r2SCAN predicts that Y6Ni2N [P21/c] has a PDOS(E<sub>F</sub>) of yttrium 4d orbitals per eV per atom of Y of 1.11, a PDOS(E<sub>F</sub>) of nickel 3d orbitals per eV per atom of Ni of 0.42 and a PDOS(E<sub>F</sub>) of nitrogen 2p orbitals per eV per atom of N of 0.080.

r2SCAN gives glassy Hf<sub>0.45</sub>Si<sub>0.34</sub>Al<sub>0.11</sub>Y<sub>0.1</sub>O<sub>1.895</sub> (remark: a learned potential made the glass) a low-frequency dielectric constant of 12.1.

r2SCAN predicts that Be2 Ge2 Hf2 Ta1 [Immm] has a shear modulus of 117 GPa and an E-modulus of 282 GPa.

r2SCAN predicts that Ag1 Au3 Sc2 [P4mm] has a shear modulus of 49.7 GPa, an E-modulus of 131 GPa, a Poisson ratio (ν) of 0.32, a mass per unit volume of 11.9 g/cm3, a B of 122 GPa and a universal elastic anisotropy index of 1.3.

HSE06 predicts that Al1 Ga1 O6 Te1 [P-42<sub>1</sub>m] has a theoretical min. direct gap of 3.77 eV, a theoretical band-gap energy (incl. SOC) of 3.77 eV, a mass per unit volume of 5.94 g/cm3 and a formation energy with respect to competing phases of 4 meV per atom.

PBEsol gives Bi1 In4 S12 Sb3 [Pm] a formation energy from the elements of -0.5 eV/atom.

r2SCAN predicts that an isolated Ba impurity in Ti1 W1 [Fd-3m] (remark: it replaces W) has a ΔH<sub>soln</sub> (at solute saturation) of 4.87 eV and a volume change ΔV of 11.9 Å³ per solute atom.

r2SCAN predicts that CdSiN2 [I-42d] has a Γ-point frequency of the computational cell's topmost phonon branch of 921.3 cm^-1.

PET-OMAD-S (machine-learned potential) gives Ir1 Sn1 [R-3m] a cell volume per atom of 18 Å3/atom. In the lab, Ir1 Sn1 (P63/mmc) shows a volume of 19.05 Å³/atom (diffraction).

HSE06 predicts that As1 O3 Sc1 [R3m] has a theoretical min. direct gap of 5.79 eV.

r²SCAN+rVV10 gives a Pm-3m CoAl(100)/Fm-3m CaS(100) stack (remark: this method failed a lab check: work of separation) a work of separation W<sub>sep</sub> of 2.04 J/m2.

r²SCAN+U shifted to the HSE06 gap predicts that Ba1 Mn3 O24 Sr7 Ti5 [Cm] has a theoretical excess of the optical onset over the energy gap of 0.44 eV, a photon energy at which the direct absorption coefficient reaches 10 μm⁻¹ of 2.89 eV, an α<sub>dir</sub>(589 nm) of 0.0073 per μm and an ideal solar cell efficiency for a 0.5 μm thick absorber with direct absorption only of 11.4 %.

r2SCAN predicts that InNbO4 [Cmcm] has an electric field gradient V<sub>zz</sub> at In of 6.64 ×10²¹ V/m², an In-site field-gradient asymmetry parameter of 0.95, an In quadrupolar coupling constant C<sub>Q</sub> (absolute value) of 124 MHz, a highest In NQR frequency of 19.0 MHz, an electric field gradient V<sub>zz</sub> at Nb of 4.12 ×10²¹ V/m² and a Nb-site field-gradient asymmetry parameter of 0.60.

r2SCAN predicts that ordered inverse spinel Zn<sub>2</sub>SnO<sub>4</sub> [P4<sub>1</sub>22] has a dE_g/dT due to thermal expansion at 300 K of -0.13 meV/K, a thermal-expansion term of the zero-point band-gap renormalisation of -38 meV and an implicit (lattice dilation) shift of E<sub>g</sub> at 300 K from its static-lattice value of -60 meV.

r²SCAN+rVV10 predicts that Co2 La2 S5 [Pbam] has a formation energy from the elements of -1.6 eV/atom.

r²SCAN+rVV10 gives Ag2 Cl8 Os1 Pb1 [P2/m] an Ag 4d orbital occupancy per atom of 9.9, an occupied Ag 4d band center relative to the Fermi level of -2.48 eV, a Pb 6s orbital occupancy per atom of 2.0, an occupied Pb 6s band center relative to the Fermi level of -7.40 eV, a Pb 6p orbital occupancy per atom of 1.2 and an Os 5d orbital occupancy per atom of 6.2.